Computed values

* WIr2Ti (space group P4/mmm): r²SCAN (remark: without LO-TO splitting) top zone-centre optical mode 271 cm⁻¹
* gold diantimonide (space group Pa-3), at 2 GPa: GGA-PBEsol (remark: without LO-TO splitting) top zone-centre optical mode 168 cm⁻¹
* TiTaRuAl (space group P4mm): r²SCAN (remark: without LO-TO splitting) top zone-centre optical mode 293 cm⁻¹
* NaSrSb (space group Pnma): r²SCAN+rVV10 (remark: without LO-TO splitting) top zone-centre optical mode 191 cm⁻¹
* NiCuAl (space group P3m1): GGA-PBEsol (remark: without LO-TO splitting) top zone-centre optical mode 346 cm⁻¹
* L1₁-ordered PtCu, (0001) plane strained biaxially by +3%: GGA-PBEsol (remark: without LO-TO splitting) top zone-centre optical mode 248 cm⁻¹
* palladium sulfide (space group P6₃/mmc): DFT-LDA (remark: without LO-TO splitting) top zone-centre optical mode 227 cm⁻¹ [expt.: PdS (tetragonal PdS, P42/m): highest zone-centre phonon 400.1 cm⁻¹ (ceramic, 10 K, Raman scattering)]
* Ga3NP2 (space group I-4m2), +0.75% biaxial strain in the (001) plane: GGA-PBEsol (remark: without LO-TO splitting) top zone-centre optical mode 472 cm⁻¹
* ZrVSi₂ (space group P4/mmm): SevenNet-l3i5 (machine-learned potential) (remark: without LO-TO splitting) top zone-centre optical mode 469 cm⁻¹
* nickel monoaluminide (space group P4/mmm), cell parameters taken from TiAl: EAM (force field) (remark: without LO-TO splitting) top zone-centre optical mode 162 cm⁻¹
* TlTaOI4 (space group C2): r²SCAN+rVV10 (remark: without LO-TO splitting) top zone-centre optical mode 468 cm⁻¹
* Ag₃Rh (space group P-6m2): GGA-PBEsol (remark: without LO-TO splitting) top zone-centre optical mode 203 cm⁻¹
* BaMg₂Si₂ (space group I4/mmm): GGA-PBEsol (remark: without LO-TO splitting) top zone-centre optical mode 364 cm⁻¹
* HgZnSiTe4 (space group I-4): r²SCAN+rVV10 (remark: without LO-TO splitting) top zone-centre optical mode 359 cm⁻¹
* MoRu₂Al (space group Fm-3m): r²SCAN (remark: without LO-TO splitting) top zone-centre optical mode 318 cm⁻¹
* niobium oxytrichloride (space group P-42₁m): r²SCAN+rVV10 (remark: without LO-TO splitting) top zone-centre optical mode 648 cm⁻¹
* WMoIrAg (space group Pmm2): r²SCAN (remark: without LO-TO splitting) top zone-centre optical mode 237 cm⁻¹
* SrZn5 (space group P6/mmm): GGA-PBEsol (remark: without LO-TO splitting) top zone-centre optical mode 218 cm⁻¹
* calcium antimonide (space group P-3m1): GGA-PBEsol (remark: without LO-TO splitting) top zone-centre optical mode 188 cm⁻¹
* calcium digermanide (space group P-3m1): PET-OMAD-S (machine-learned potential) (remark: without LO-TO splitting) top zone-centre optical mode 231 cm⁻¹
* WSi₃C₄ (space group P3m1): PET-OMAD-S (machine-learned potential) (remark: without LO-TO splitting) top zone-centre optical mode 844 cm⁻¹
* HfZrTiN₃ (space group I4mm): PET-OMat-S (machine-learned potential) (remark: without LO-TO splitting) top zone-centre optical mode 597 cm⁻¹
* rubidium hexafluorozirconate (space group P-3m1): r²SCAN (remark: without LO-TO splitting) top zone-centre optical mode 577 cm⁻¹
* CsTlI₂F₄ (space group R-3m): r²SCAN (remark: without LO-TO splitting) top zone-centre optical mode 454 cm⁻¹
* rock-salt HfN (space group Fm-3m): GGA-PBEsol (remark: without LO-TO splitting) top zone-centre optical mode 503 cm⁻¹
* NbTiN₂ (space group R3m): PET-MAD-S 1.6 (machine-learned potential) (remark: without LO-TO splitting) top zone-centre optical mode 582 cm⁻¹
* titanium nitride, uniaxial [111] strain of +0.8%: MEAM (force field) (remark: without LO-TO splitting) top zone-centre optical mode 542 cm⁻¹
* KNaS (space group Pnma): r²SCAN (remark: without LO-TO splitting) top zone-centre optical mode 230 cm⁻¹
* RuCuAl (space group F-43m): DFT-LDA (remark: without LO-TO splitting) top zone-centre optical mode 294 cm⁻¹
* rutile tin dioxide, uniaxial [001] strain of +1%: rigid-ion Morse (force field) (remark: without LO-TO splitting) top zone-centre optical mode 855 cm⁻¹ [expt.: unstrained SnO2 (P42/mnm): highest zone-centre phonon 781 cm⁻¹ (Raman)]
* Tl2Te3 (space group Pnma): r²SCAN (remark: without LO-TO splitting) top zone-centre optical mode 149 cm⁻¹
* rock salt scandium nitride (space group Fm-3m), (001) biaxial strain, ε∥ = +2.25%, ε⊥ = 0: GGA-PBEsol (remark: without LO-TO splitting) top zone-centre optical mode 311 cm⁻¹ [expt.: ScN (Fm-3m): highest zone-centre phonon 340.7 cm⁻¹ (film, spectroscopic ellipsometry)]